Simulation summary

r²SCAN gives orthorhombic La₅N₄O [Immm] a volume per atom of 18.3 Å³/atom.
r²SCAN predicts that orthorhombic BaNi [Cmcm] has a plasma energy ħω_p of 2.08 eV, a √⟨v_F²⟩ of 3.42 ×10⁵ m/s, a ρ_0 × λ of 41.2 ×10⁻¹⁶ Ω m², a smallest intraband plasma frequency of 1.79 eV, a largest intraband plasma frequency of 2.34 eV and a product of resistivity and electron mean free path along the most favourable axis of 30.2 ×10⁻¹⁶ Ω m².
r²SCAN gives orthorhombic B₄MoTaW₂ [Pmm2] a DOS at the Fermi level (SOC included) of 0.33 per eV per atom.
HSE predicts that Ba2CaTeO6 [Fm-3m] (remark: without LO-TO splitting) has a maximum zone-center phonon frequency (no LO-TO splitting) of 764 cm⁻¹. In experiments on it, the highest zone-centre phonon is 748 cm⁻¹ (powder, Raman).
r²SCAN predicts that half-Heusler BiNiY (600 K) has a lattice thermal conductivity κ_L of 3.5 W/m·K, a lattice thermal conductivity κ_pure of isotopically pure material of 3.5 W/m·K, a lattice thermal conductivity at a grain size of 100 nm of 2.7 W/m·K, a phononic thermal diffusivity of 1.9 mm²/s, a constant-volume heat capacity of 1.84 MJ/(m³ K) and an anharmonic linewidth/frequency (heat-capacity-weighted, %) of 1.8.
r2SCAN+rVV10 predicts that monoclinic S₃Zn₂ [P2₁] has a density of 3.53 g/cm³, a signed distance to the hull of all other phases (positive above) of 34 meV/atom and an energy of cohesion of 3.26 eV/atom.
r2SCAN+rVV10 gives trigonal CdHgSe₂ [P3m1] a mercury 5d occupation number per atom of 10, a DOS-weighted average of E − E_VBM over occupied Hg 5d states of -6.46 eV, a cadmium 4d occupation number per atom of 10, a DOS-weighted average of E − E_VBM over occupied Cd 4d states of -8.16 eV, a selenium 4p occupation number per atom of 5.1 and a DOS-weighted average of E − E_VBM over occupied Se 4p states of -2.30 eV.
HSE predicts that As replacing Si in y-O₇Si₂Y₂ (atomic position 2e: 0.71, 0.25, 0.13) has an ε(+1/−1) − E_v of 3.53 eV and an E_c − ε(+1/−1) of 3.54 eV.
r²SCAN predicts that cubic AgPt₂Se₄ [Fd3̄m] has a volume per atom of 22.3 Å³/atom.
r2SCAN+rVV10 gives InGa5S8 [Cc] a density of 3.77 g/cm³, a signed distance to the hull of all other phases (positive above) of 16 meV/atom and an energy of cohesion of 3.80 eV/atom.
r2SCAN+rVV10 gives orthorhombic BaCaMgPSb [Cmc2₁] a Mg a-axis RMS displacement at 298 K of 0.098 Å, an rms displacement of Mg along the b axis at 298 K of 0.099 Å, a root-mean-square displacement of magnesium along the c axis at 298 K of 0.115 Å, a Sb a-axis RMS displacement at 298 K of 0.092 Å, an rms displacement of Sb along the b axis at 298 K of 0.098 Å and a root-mean-square displacement of antimony along the c axis at 298 K of 0.098 Å.
BLYP gives cubic IrPb₂ [Fm3̄m] an incompressibility of 66 GPa.